Simulation summary

* LaAcO3 in P3m1: r2SCAN V/N 17 Å3/atom
* LuRu3Si2 in P6/mmm: r2SCAN V/N 16 Å3/atom
* TbBiTe3 in C2/m: r2SCAN+rVV10 V/N 36 Å3/atom
* ordered LiI0.25Cl0.75 in Pm-3m: r2SCAN+rVV10 V/N 19 Å3/atom
* SrPb3F8 in Pm: PBE0 V/N 16 Å3/atom
* Cs2CoMnO4 in I-4: r2SCAN V/N 18 Å3/atom
* ordered Ge0.375Si0.625 in Amm2: LAK V/N 22 Å3/atom
* ordered NBr0.5Cl0.5 in Pmma: r2SCAN+D4 V/N 31 Å3/atom
* Ca3C3Cl2 in Cmcm: r2SCAN V/N 18 Å3/atom
* indium trifluoride in Pm-3m, -3.6% biaxial strain parallel to (001): PBEsol V/N 17 Å3/atom; vs experiment: unstrained InF3 (R-3c): volume = 15.19 Å³/atom (diffraction)
* HfWN in P3m1: r2SCAN V/N 14 Å3/atom
* fluorite-type AuGa2, under uniaxial strain of +1.2% in the [001] direction: CHGNet 0.3.0 (machine-learned potential) V/N 20 Å3/atom; vs experiment: unstrained AuGa2 (Fm-3m): volume = 18.57 Å³/atom (diffraction)
* FeZn in P4/mmm: r2SCAN V/N 12 Å3/atom
* indium mononitride: PBE V/N 16 Å3/atom; vs experiment: volume = 15.39 Å³/atom (diffraction)
* YGaN2 in P-4m2, +1.5% biaxial strain parallel to (110): PW91 V/N 15 Å3/atom
* KCrMoS4 in Pm: r2SCAN+rVV10 V/N 22 Å3/atom
* AcCoO3 in Pm-3m: r2SCAN V/N 12 Å3/atom
* CH2NCl5 in P21/m: r2SCAN+D4 V/N 20 Å3/atom
* LaRh2Ge2 in I4/mmm: PBE V/N 19 Å3/atom
* RaAcTl2 in Fm-3m: r2SCAN V/N 38 Å3/atom
* Ti3H7 in P-3m1: r2SCAN V/N 6 Å3/atom
* rock-salt SrS in Fm-3m: vdW-DF-cx V/N 27 Å3/atom; vs experiment: volume = 27.14 Å³/atom (diffraction)
* CaPd2B2C in I4/mmm: PBEsol V/N 13 Å3/atom
* MnZrF6 in P63/mmc: r2SCAN+U V/N 18 Å3/atom
* GeSi5 in P3m1, under uniaxial strain of +2% in the [0001] direction: PET-OMAD-S (machine-learned potential) V/N 21 Å3/atom
* cubic perovskite rubidium trifluorocadmate: r2SCAN V/N 17 Å3/atom
* LiBa2AgH6 in P4/mmm: HSE06 V/N 13 Å3/atom
* MnCrTeSeBr in Pnma: r2SCAN V/N 25 Å3/atom
* ordered GaAs0.5P0.5 in P-4m2, m/n superlattice, m = 3, n = 3: PET-OMat-S+D3(BJ) (machine-learned potential) V/N 22 Å3/atom
* rock-salt SnS in Fm-3m: HSE06 V/N 24 Å3/atom; vs experiment: volume = 24.39 Å³/atom (diffraction)
* In2AlN3 in P-3m1, under uniaxial strain of +1.2% in the [0001] direction: PBEsol V/N 11 Å3/atom
* potassium metaantimonate in R-3: PET-OMAD-S (machine-learned potential) V/N 15 Å3/atom; vs experiment: volume = 15.11 Å³/atom (diffraction)